DFT results

EuGa2H8 in C2/m was studied in r2SCAN+U, with Eu²⁺ and U = 5 eV, where its position of the lowest empty 4f level by r2SCAN+U equals 11.4 eV and its position of the highest filled 4f level by r2SCAN+U equals 1.0 eV.
Within PBE0@PBE, orthorhombic ordered Ga0.75Al0.25P in Pmm2 (shear strain of +2.25% between the [100] and [010] directions) is found to have a calculated band gap of 2.77 eV.
cubic GaP (at 2 gigapascals) was studied in LDA, where its hole mass (harmonic mean over directions) equals 0.209 m_e. In the lab, GaP (sphalerite, F-43m) at ambient pressure shows a hole mass of 0.67 m_e.
anatase HfO2 was studied in PET-OMat-S+D3(BJ) (machine-learned potential), where its mean lattice thermal conductivity at 300 K equals 16.34 W/(m K), its lattice thermal conductivity across the c axis at 300 K equals 19.80 W/(m K), its lattice thermal conductivity along the c axis at 300 K equals 9.416 W/(m K) and its mean lattice thermal conductivity at 300 K with a single isotope of each element equals 16.40 W/(m K). When HfO2 (monoclinic, P21/c) is measured, the thermal conductivity is 1.67 W/(m K) (311 K) and the thermal conductivity is 1.14 W/(m K). When HfO2 (phase not stated) is measured, the thermal conductivity is 1.1 W/(m K) (298 K).
Within GGA-PBEsol, monoclinic ordered BaMg2Sb0.5As1.5 in Cm is found to have a mean distance from Sb to its 4 nearest neighbours of 2.841 Å and a mean distance from As to its 4 nearest neighbours of 2.723 Å.
trigonal Mg(BH4)2 in P-3m1 was studied in vdW-DF-cx, where its exfoliation energy equals 9.4 meV/Å².
Within r²SCAN, tetragonal BaMnSi in P4/nmm is found to have a largest atomic moment of 3.93 μB, a magnetisation of 0.00 T, a size of the spin polarisation at Fermi level of 0.0 % and a lead of parallel spins over the best other order of -222.9 meV per magnetic atom.
Within PBEsol+DMFT at 600 K with J = 0.3 eV, paramagnetic, orthorhombic Pb2CoVO5 in Pnma (j: 0.3, double counting: following, kelvin: 600) is found to have a paramagnet's gap by DMFT of 0.0 eV, a paramagnet's largest lasting local moment along one axis by DMFT of 2.8 μB and a largest instantaneous local moment along one axis by DMFT of 2.85 μB.
Within r²SCAN, trigonal Al2S3 in P3m1 is found to have a density of 2.48 g/cm³ and a cohesive energy of 4.44 eV/atom. Experiment gives Al2S3 (P61) a cohesive energy of 4.59 eV per atom (heats of formation). Experiment gives Al2S3 (wurtzite) a density of 2550 kg/m³.
Y4Ir3Cl2 in I4/mmm was studied in r2SCAN+rVV10, where its volume equals 20.8 Å³ per atom.
Within r2SCAN+rVV10, orthorhombic K2CoO3 in Cmcm is found to have a largest atomic moment of 1.92 μB, a magnetisation of 0.00 T and a lead of parallel spins over the best other order of -31 meV per magnetic atom.
L12 LaTl3 in Pm-3m was studied in phonons alone in r2SCAN, at 300 K, where its mean free path of electrons at 300 K in r2SCAN equals 6.5 nm.
Within r²SCAN, cubic antiperovskite Ca3GeO is found to have a volume of 20.8 Å³ per atom. Experiment gives it a volume of 21.14 Å³/atom (diffraction).
trigonal CaIn7N2 in P-3m1 was studied in r2SCAN+rVV10, where its magnetic moment equals 0.00 μB per atom.
cubic ordered Cd0.25Zn0.75O in P-43m was studied in GGA-PBE, where its formation energy equals -1.30 eV per atom.
CsCaOs4P4 in P4/mmm was studied in PET-OMAD, where its rise of pressure for each kelvin at fixed volume and 300 K by a learned potential equals 2.14 MPa/K.
tetragonal ZnAl2Se4 in I-4 was studied in rev-vdW-DF2 (remark: doubtful), where its hole mass (harmonic mean over directions) equals 0.421 m_e.
Within r2SCAN, quasi-harmonic to first order, orthorhombic AuAl9 in Cmcm is found to have a mean linear thermal expansion at 300 K by r2SCAN of 15.5 10⁻⁶/K, a mean linear thermal expansion from 300 to 1000 K by r2SCAN of 16.7 10⁻⁶/K, a mean Grüneisen parameter at 300 K by r2SCAN of 1.92 and a thermal pressure coefficient at 300 K by r2SCAN of 4.34 MPa/K.
Within r2SCAN+rVV10, AgYCl6 in C2 is found to have a magnetic moment of 0.00 μB per atom.
Within r²SCAN, α-Sr2V2O7 in P-1 is found to have a density of 4.04 g/cm³, an energy above competing phases of -33 meV/atom and a cohesive energy of 6.02 eV/atom.
Within r²SCAN, hexagonal V2Fe5 in P6/mmm is found to have a density of 7.18 g/cm³, an energy above competing phases of 201 meV/atom, a cohesive energy of 4.58 eV/atom and a states at Fermi level of 1.14 per eV per atom.
Within r²SCAN, monoclinic B3O4F in P21/c is found to have a density of 1.93 g/cm³, an energy above competing phases of 35 meV/atom and a cohesive energy of 6.44 eV/atom.
zinc-blende GaAs in F-43m was studied in GGA-PBEsol (remark: without LO-TO splitting), where its highest zone-center phonon equals 263 cm⁻¹. Measurements on GaAs (F-43m) find a highest zone-centre phonon of 267.5 cm⁻¹ (zone-centre TO phonon).
cubic ordered Ba0.25Ca0.75Se in Pm-3m was studied in HSE06, where its calculated band gap equals 2.86 eV.
A 2D sheet of orthorhombic ordered SnS0.5Se0.5 in Amm2 (number of layers: 1) was studied in LDA, where its hole mass (harmonic mean over directions) equals 0.134 m_e.
Within r²SCAN, tetragonal Ba4Hf3PoO12 in I4/m is found to have a density of 8.15 g/cm³, an energy above competing phases of 17 meV/atom and a cohesive energy of 6.39 eV/atom.
Within HSE06, hexagonal SiAs in P63/mmc is found to have a calculated least direct gap of 2.23 eV. In experiments on SiAs (C2/m), the band gap is 1.45 eV (powder, diffuse reflectance).
hexagonal NaBaP in P-62m was studied in r2SCAN+rVV10, with polar phonons by Feynman's polaron, where its mass of the holes' large polaron equals 0.477 mₑ.
Na2S in Pnma was studied in HSE06, where its calculated least direct gap equals 3.28 eV.
pyrite-type PdSe2 was studied in PBEsol with the coupling to phonons, where its Sommerfeld coefficient γ equals 8.04 mJ/(mol K²).
orthorhombic YCuMn2O6 in Pmn21 was studied in r²SCAN, where its largest atomic moment equals 2.82 μB, its magnetisation equals 0.69 T, its size of the spin polarisation at Fermi level equals 100 % and its lead of parallel spins over the best other order equals 27 meV per magnetic atom.
monoclinic Lu2MgSe4 in C2/m was studied in r2SCAN+rVV10, where its formation energy equals -1.90 eV per atom.